At the r²SCAN+D4 level, tetragonal bismuth oxybromide in P4/nmm shows an effective mass of electrons of 0.37 m₀.

According to r2SCAN, L12 Pt3Zn in Pm-3m has an α²F-weighted log-average phonon energy from r2SCAN of 11.2 meV, a clean-limit London penetration depth (r2SCAN) of 37 nm, an intrinsic coherence length ξ_0 from r²SCAN of 326 nm, a r2SCAN superconducting gap anisotropy on the Fermi surface of 77 %, an electron–phonon coupling constant times mean square phonon energy in r2SCAN of 91 meV² and a thermodynamic critical field H_c at 0 K of 21 mT.

According to r2SCAN, LiNbRhIn in F-43m has an E_form of -0.45 eV per atom.

According to PBEsol, B2 YIr has a volume per atom of 19.4 Å³/atom. In the lab, it shows a volume of 19.65 Å³/atom (diffraction).

At the r2SCAN level, MoPt2 in Immm shows a volume per atom of 15.1 Å³/atom. When it is measured, the volume is 14.77 Å³/atom (diffraction).

According to PET-OMAD-S (machine-learned potential), PbSnS2 in R-3m (remark: without LO-TO splitting) has a top zone-centre optical mode of 221 cm^-1.

At the mBJ level, CsAu in Pm-3m (+1.6% biaxial strain in the (110) plane) shows a calculated E_g (direct) of 1.310 eV.

According to Boltzmann equation in PET-MAD, on a structure that the potential relaxed and DFT didn't, RePCl in P2_1/c (temperature: 300) has an average κ_L at room temperature (MLIP, BTE) of 8.20 W/(m·K), a phonon thermal conductivity in the direction of highest conductivity at room temperature from Boltzmann transport calculations with an ML potential of 9.73 W/(m·K), a phonon thermal conductivity κ_ph in the direction where it is lowest, from the Boltzmann equation with an ML potential at room temperature of 7.01 W/(m·K), a ratio of κ_L along the most conductive direction to that along the least conductive at room temperature (Boltzmann transport, ML interatomic potential) of 1.39, a MLIP-BTE average κ_lat at room temperature with no isotope scattering of 8.32 W/(m·K) and a mean relative phonon linewidth at room temperature (BTE, machine-learning potential) of 0.9 %.

At the r2SCAN level, Rb2W3Mo3S6 in P-6 shows an E_form of -0.85 eV per atom.

According to r2SCAN, CoCuAl2 in Fm-3m (in the RhCuAl2 lattice) has a magnetization M of 0.23 μB/atom.

According to HSE06, NaAsF6 in R-3 has a calculated electronic band gap of 8.31 eV.

At the r²SCAN+D4 level, SbO2F in C2/c shows an E_form of -1.73 eV per atom.